DFT results

formula; space group; case; functional; remark; result; lab value
CsCoFe2Cl8; No. 2; -; r2SCAN+U+rVV10; -; "nearest neighbours (Fe–Cl) 2.22 Å; nearest neighbours (Co–Cl) 2.41 Å; nearest neighbours (Cs–Cl) 3.46 Å"; -
Zr8Pd3Ag; No. 123; -; DFT-r2SCAN; -; "nearest neighbours (Zr–Pd) 2.90 Å; nearest neighbours (Zr–Ag) 3.02 Å"; -
perovskite YScO3; -; (001) slab, terminated by 2 O over O; DFT-r2SCAN; -; surface energy 1.52 J/m²; -
Bi3O3(PO4); No. 12; -; DFT-r2SCAN; -; mean electron mass 0.55 electron masses; -
Cu6InAl; No. 25; -; DFT-r2SCAN; -; "unscreened plasma energy of free electrons 8.15 eV; least unscreened plasma energy over polarisations 7.64 eV; lowest plasmon 13.04 eV; plasmonic quality −ε1/ε2 at 633 nm 3.4; sunlight absorbed by an opaque piece 21 %; daylight through a 10 nm film 56 %"; -
non-crystalline Si17.5Mg17.2Ta2.3La1.9O61; -; -; DFT-HSE06; a learned potential made the glass; calculated gap with tail states 5.387 eV; -
BaAgInGe2; I-4m2; -; DFT-r2SCAN; -; "mean Bader basin volume (Ba) 26.9 Å³; mean Bader basin volume (Ag) 22.9 Å³; mean Bader basin volume (In) 23.4 Å³; mean Bader basin volume (Ge) 24.9 Å³"; -
Cs2SiICl3; No. 62; -; r2SCAN+rVV10; -; calculated least direct gap 2.77 eV; -
CoNiAl3; Imm2; +1% biaxial strain in the (100) plane, other dimensions held; DFT-r2SCAN; -; "mean distance to the nearest neighbour 2.414 Å; shortest distance from Co to its first shell of neighbours 2.408 Å; longest distance from Co to its first shell of neighbours 2.449 Å"; -
BiScS3; No. 11; Fe(Sc); r2SCAN+rVV10 with HSE06 band edges; -; "zero phonon line (hole capture at charge -1) 0.91 eV; relaxation energy (hole capture at charge -1) 0.28 eV; mean phonon energy (hole capture at charge -1) 30 meV; lower bound on the Huang Rhys factor (hole capture at charge -1) 9.3; classical barrier to nonradiative capture (hole capture at charge -1) 0.35 eV; emission peak if radiative (hole capture at charge -1) 0.63 eV"; -
Li2SmHoTe4; No. 10; -; r2SCAN+rVV10; -; "nearest neighbours (Li–Te) 3.01 Å; nearest neighbours (Ho–Te) 3.06 Å; nearest neighbours (Sm–Te) 3.11 Å"; -
Ba2Zn3As2O2; No. 139; -; DFT-r2SCAN; -; net moment 0.00 μB per atom; -
CaLaNi10; No. 47; -; DFT-r2SCAN; -; "plasma frequency 3.80 eV; rms Fermi velocity 3.25 ×10⁵ m/s; resistivity times mean free path 13.0 ×10⁻¹⁶ Ω m²; lowest plasma frequency 3.53 eV; highest plasma frequency 4.14 eV; resistivity times mean free path along best axis 10.5 ×10⁻¹⁶ Ω m²"; -
ZrCoNiSi2; No. 119; uniaxially strained by -1% along [001]; DFT-PBEsol; -; "density of states within about 0.2 eV of the Fermi level 0.678 states/eV per atom; spin polarisation near the Fermi level 8.14 %; largest spin moment on one atom 0.420 μB; energy relative to the unstrained cell 0.683 meV/atom; uniaxial stress, positive in tension -1.975 GPa"; -
Mn3Te8; R-3; -; r2SCAN+rVV10; -; "mean Bader basin volume (Mn) 13.7 Å³; mean Bader basin volume (Te) 33.8 Å³"; -
Tl3ThF7; No. 63; -; DFT-r2SCAN; -; "electron Frohlich coupling 4.17; electron polaron binding 143 meV; mean longitudinal polar phonon 33 meV"; -
chalcopyrite-type ZnSiP2; -; (001) biaxial strain, ε∥ = +1.6%, ε⊥ = 0; DFT-HSE06; -; "calculated smallest direct gap 1.973 eV; hole mass (harmonic mean over directions) 0.291 m_e; energy relative to the unstrained cell 6.095 meV/atom; mean in-plane stress, positive in tension 3.088 GPa"; unstrained ZnSiP2 (I-42d): smallest direct gap 3.03 eV (80 K, thermoreflection), hole mass 0.4 m_e (300 K, Hall effect)
Mg5Ga2 on BeTe(110); -; -; r2SCAN with HSE06 band edges; this method failed its lab check; electron barrier 1.40 eV; -
Ba2SrCaS4; No. 10; -; r2SCAN+rVV10; -; "rms displacement at 298 K (Ba, a) 0.094 Å; rms displacement at 298 K (Ba, b) 0.092 Å; rms displacement at 298 K (Ba, c) 0.096 Å; rms displacement at 298 K (Sr, a) 0.094 Å; rms displacement at 298 K (Sr, b) 0.090 Å; rms displacement at 298 K (Sr, c) 0.090 Å"; -
BeGeP2; No. 122; -; DFT-r2SCAN; without LO-TO splitting; top optical phonon 599 cm⁻¹; -
Hf2PdSb3; No. 115; arsenic dissolved at low concentration; DFT-r2SCAN; "it replaces Pd; with a chemical potential of -1.09 eV for the replaced atom"; heat of solution from its element -1.77 eV; -
CeSi; No. 62; -; DFT-PBEsol; -; net moment 0.26 μB per atom; saturation moment per atom 0.875 μB (orthorhombic FeB-type, single crystal)
BaAu2Sn2; No. 139; -; DFT-r2SCAN; -; "nearest neighbours (Au–Au) 2.79 Å; nearest neighbours (Au–Sn) 2.83 Å; nearest neighbours (Ba–Au) 3.64 Å"; -
ZrPd5P; P4/mmm; -; DFT-r2SCAN; -; "interband ε2 (3 eV) 15; interband ε2 (5 eV) 9.9"; -